TiCrFe$_2$Ir$_2$Al$_2$ (#115) was studied in PBEsol (remark: not the ground state), where its net spin moment equals 0.3 μB/atom.
CsYUSe$_5$ (#63) was studied in r2SCAN+rVV10, where its ΔE$_f$ equals -1.6 eV atom⁻¹.
Mg2ScO3 (Immm) was studied in PBEsol, where its logarithmically averaged phonon energy ħω_log equals 32.1 meV and its λ⟨ω²⟩ equals 353 meV².
Within r2SCAN, SrCo$_3$P$_2$ (#12) is found to have an electronic DOS at the Fermi energy of 0.37 per eV per atom.
Ba$_4$Fe$_4$O$_{11}$ (#65) was studied in HSE06, where its calculated E$_g$^dir equals 2.18 eV.
Within r2SCAN, Pt$_2$SnSe$_3$ (#164) is found to have a small-sphere absorption in water over the 400–700 nm range of 16 μm²/μm³ and a small-sphere absorption in water over the 700–1350 nm range of 7.2 μm²/μm³.
Mn$_6$Ga$_5$Al (#65) was studied in r2SCAN, where its incompressibility equals 101 GPa.
CrMn$_2$Ni (#225) (+3.6% biaxial strain parallel to (001), zero out-of-plane strain) was studied in PBEsol (remark: doubtful; without LO-TO splitting), where its highest Γ-point phonon frequency equals 240 1/cm.
WNbFe (#74) was studied in PET-OMat-S (machine-learned potential), where its lowest ω$_{opt}$(Γ) (< 0 if imaginary) equals -44.38 1/cm.
LaThCo2Ni8 (P6/mmm) was studied in PBEsol, where its mass density equals 9.80 g/cm^3 and its total density of states (TDOS) at E$_F$ equals 0.93 per eV per atom.
Within SCAN, AsSeI (P21/c) is found to have an atomic volume of 32 Å³/atom. In experiments on AsSeI (P21/c), the volume is 30.09 Å³/atom (diffraction).
Within r2SCAN+rVV10, TaSb$_2$(20$\bar{1}$) on a GdAlO$_3$(001) substrate (remark: this method failed a lab check: work of separation) is found to have a W$_{sep}$ of 0.60 J m⁻².
Within r2SCAN, LiIrGa2 (Fm-3m) is found to have an electronic DOS at the Fermi energy of 0.36 per eV per atom.
La$_3$SbSe$_6$ (#36) was studied in r2SCAN+rVV10 shifted to the HSE06 gap, where its calculated absorption onset relative to the band gap equals 0.07 eV, its direct-transition absorption onset at α = 10 × 10⁴ cm⁻¹ equals 1.97 eV, its direct contribution to the absorption coefficient at 589 nm equals 10 per μm and its limiting efficiency of a 0.5-micrometre-thick solar cell based on the direct absorption spectrum equals 26.6 %.
The (311) surface of Fe3Ge (Pm-3m) (6.5 Å film) was studied in HSE06, where its work function φ equals 4.3 eV.
AuZn$_4$Ga (#74) was studied in r2SCAN, where its bare Drude plasma energy equals 7.29 eV, its lowest of the three principal unscreened plasma energies equals 5.55 eV, its lowest plasmon energy equals 12.09 eV, its Q$_{LSP}$ (−ε′/ε″) at 633 nm equals 0.49, its solar absorptance α$_s$ (opaque) equals 21 % and its luminous transmittance T$_{lum}$ for a 10 nm thin film equals 12 %.